Calculated properties

| crystal | symmetry | case | theory | remark | result | experiment |
|---|---|---|---|---|---|---|
| Cs2In2As2O | C2/m | - | MACE-MPA-0 (machine-learned potential) | - | bulk modulus 24 GPa | - |
| HfCoNiSi3 | R3m | neutral Co self-interstitial (Co_i), 24-atom supercell, referenced to the pure elements | BLYP | doubtful: it includes the strain energy of another functional's geometry | defect formation energy 0.13 eV | - |
| 4H-SiC | - | Ge–Ga complex (Ge_Si–Ga_Si) | DFT-HSE06 | - | transition level above valence band (0/-1) 0.23 eV; transition level below conduction band (0/-1) 2.91 eV | - |
| AgPdO2 | P2/m | holes | r2SCAN with spin–orbit coupling | The undoped crystal's own electrons and holes change the coefficient by 10 μV/K or more up to 10¹⁸ per cm³ at 300 K, up to 10²⁰ at 600 K and up to 10²¹ at 900 K, and the second set's often at heavier doping and lower temperature too. Those values, of which some even have their sign reversed, hang on the gap, and on giving electrons and holes the same relaxation time. r2SCAN usually makes a gap too narrow. HSE06 gives these bands a gap of 1.23 eV | Seebeck coefficient at 300 K (doping 1e+18 per cm³) 223 μV/K; Seebeck coefficient at 300 K (doping 1e+19 per cm³) 404 μV/K; Seebeck coefficient at 300 K (doping 1e+20 per cm³) 223 μV/K; Seebeck coefficient at 300 K (doping 1e+21 per cm³) 74 μV/K | - |
| Nb12PtGa3 | Pmmm | - | DFT-r2SCAN | - | volume 17.2 Å³ per atom | - |
| GdVO4 | P4/nbm | - | DFT-PBEsol | - | lowest optical phonon at the zone centre (negative if imaginary) 102.3 cm⁻¹ | - |
| BaZnGe | P63/mmc | - | DFT-r2SCAN | - | energy of formation -0.60 eV per atom | - |
| Gd3AlC | Pm-3m | - | HSEsol | - | net moment 4.24 μB per atom | - |
| Ba3SrNb2O9 | P-3m1 | holes | r2SCAN with spin–orbit coupling | - | highest power factor over relaxation time (300 K) 25 ×10¹⁰ W/(m K² s); highest power factor over relaxation time (600 K) 38 ×10¹⁰ W/(m K² s); highest power factor over relaxation time (900 K) 43 ×10¹⁰ W/(m K² s) | - |
| KMgAlH6 | P312 | - | r2SCAN shifted to the HSE06 gap | - | refractive index at 589 nm (across c) 1.73; refractive index at 589 nm (along c) 1.67 | - |
| Xe(100)/CaH2(100) heterojunction | - | - | r2SCAN+rVV10 with HSE06 band edges | - | valence offset (film less substrate) -2.22 eV; conduction offset (film less substrate) 0.622 eV | - |
| K2TaMo5Te6 | Pm | - | DFT-r2SCAN | - | shear modulus 17 GPa; Young's modulus 43 GPa | - |
| BiCuO2 | Pbca | temperature: 300 | Boltzmann equation in PET-MAD, on a structure that the potential relaxed and DFT didn't | - | mean lattice thermal conductivity at 300 K by the Boltzmann equation in a learned potential 2.70 W/(m K); lattice thermal conductivity in its best direction at 300 K by the Boltzmann equation in a learned potential 3.96 W/(m K); lattice thermal conductivity in its worst direction at 300 K by the Boltzmann equation in a learned potential 1.98 W/(m K); ratio of the best direction's lattice thermal conductivity to the worst's at 300 K by the Boltzmann equation in a learned potential 1.99; mean lattice thermal conductivity with one isotope of each element at 300 K by the Boltzmann equation in a learned potential 2.72 W/(m K); mean width of the phonons, as a share of their frequency, at 300 K by the Boltzmann equation in a learned potential 3.00 % | - |
| melt-quenched amorphous 57.5Bi2O3-19.5Ta2O5-23WO3 (mol%) | - | - | r2SCAN with HSE06's shift | a learned potential made the glass | computed Tauc gap 3.678 eV; refractive index at 633 nm 2.341 | - |
| CsCaSb | P4/nmm | - | r2SCAN+rVV10 | - | electron mass (in the ab plane) 0.42 m_e; electron mass (along c) 0.92 m_e | - |
| AgZn2InS4 | I-42m | - | DFT-r2SCAN | - | lattice thermal conductivity in its best direction at 300 K by the Boltzmann equation in r2SCAN 3.86 W/(m K) | - |
| melt-quenched amorphous Hf0.82Al0.18O1.535N0.25 | - | - | r2SCAN+rVV10 | a learned potential made the glass | electronic dielectric constant 4.55; static dielectric constant 20.1 | - |
| Si2CN4(100)/SrSe(100) heterojunction | - | - | r2SCAN+rVV10 with HSE06 band edges | - | valence offset (film less substrate) -0.880 eV; conduction offset (film less substrate) 1.95 eV | - |
| K3GdTe2O9 | P63/mmc | - | DFT-r2SCAN | - | electrons per atom (filled shells, Te 5s) 0.7; band centre from the valence band top (filled shells, Te 5s) -9.16 eV; electrons per atom (filled shells, Te 5p) 1.3; band centre from the valence band top (filled shells, Te 5p) -5.04 eV; electrons per atom (filled shells, O 2p) 5.0; band centre from the valence band top (filled shells, O 2p) -2.08 eV | - |
| ZrRhAs | Pnma | - | DFT-r2SCAN | - | field gradient Vzz (As) 5.80 ×10²¹ V/m²; field gradient's asymmetry (As) 0.02; quadrupole coupling size (As) 43.7 MHz; highest NQR line (As) 21.8 MHz | - |
| CaSrAgGa | F-43m | - | DFT-r2SCAN | - | volume 27.1 Å³ per atom | - |
| NaI | Fm-3m | - | AM05 | - | energy of formation -1.24 eV per atom | formation enthalpy -287.9 kJ/mol, or -1.492 eV/atom (298 K, thermochemical table) |
| AgBiS2 | R-3m | S vacancy (V_S) | r2SCAN with HSE06 band edges | further charges may be stable | zero phonon line (hole capture at charge +1) 0.76 eV; relaxation energy (hole capture at charge +1) 0.30 eV; mean phonon energy (hole capture at charge +1) 20 meV; lower bound on the Huang Rhys factor (hole capture at charge +1) 15.3; classical barrier to nonradiative capture (hole capture at charge +1) 0.18 eV; emission peak if radiative (hole capture at charge +1) 0.46 eV | - |
| alpha-Sr2CrO4 | I4/mmm | - | r2SCAN+Gutzwiller | - | mass enhancement by the Gutzwiller approximation 1.21 | - |
| BaMn2Ga9 | P6/mmm | - | DFT-r2SCAN | - | electrons per atom (filled shells, Ba 5p) 5.9; band centre from the Fermi level (filled shells, Ba 5p) -13.95 eV; electrons per atom (filled shells, Mn 3d) 5.9; band centre from the Fermi level (filled shells, Mn 3d) -2.29 eV; electrons per atom (filled shells, Ga 4s) 1.2; band centre from the Fermi level (filled shells, Ga 4s) -5.95 eV | - |
| LaHfTa3O11 | C2 | - | DFT-r2SCAN | - | elastic constant (C44) 85.7 GPa; elastic constant (C55) 86.4 GPa; elastic constant (C66) 45.6 GPa; elastic constant (C15) -2.0 GPa; elastic constant (C25) 1.2 GPa; elastic constant (C35) -0.7 GPa | - |
| Pt2CuAl3 | P-3m1 | - | DFT-r2SCAN | without LO-TO splitting | top optical phonon 304 cm⁻¹ | - |
| Ca2Zn2Ge | C2/m | - | DFT-r2SCAN | - | computed band gap 0.00 eV | - |
| Ni12Sn3Te | P4/mmm | - | DFT-r2SCAN | - | states at Fermi level with spin-orbit coupling 0.48 per eV per atom | - |
| BaCu2(PO4)2 | P-1 | - | DFT-r2SCAN | - | gap slope with pressure -27.5 meV/GPa; computed gap slope with log volume 1.52 eV; computed least direct gap slope with log volume 1.46 eV; log moment slope with log volume 0.02; hydrostatic bulk modulus 55.3 GPa | - |
| Li2BeF4 | R-3 | - | DFT-r2SCAN | - | energy of formation -3.33 eV per atom | formation enthalpy -3.3711 eV/atom (298 K) |
| PdB | P-3m1 | - | DFT (LDA) | - | density of states within about 0.2 eV of the Fermi level 0.102 states/eV per atom | - |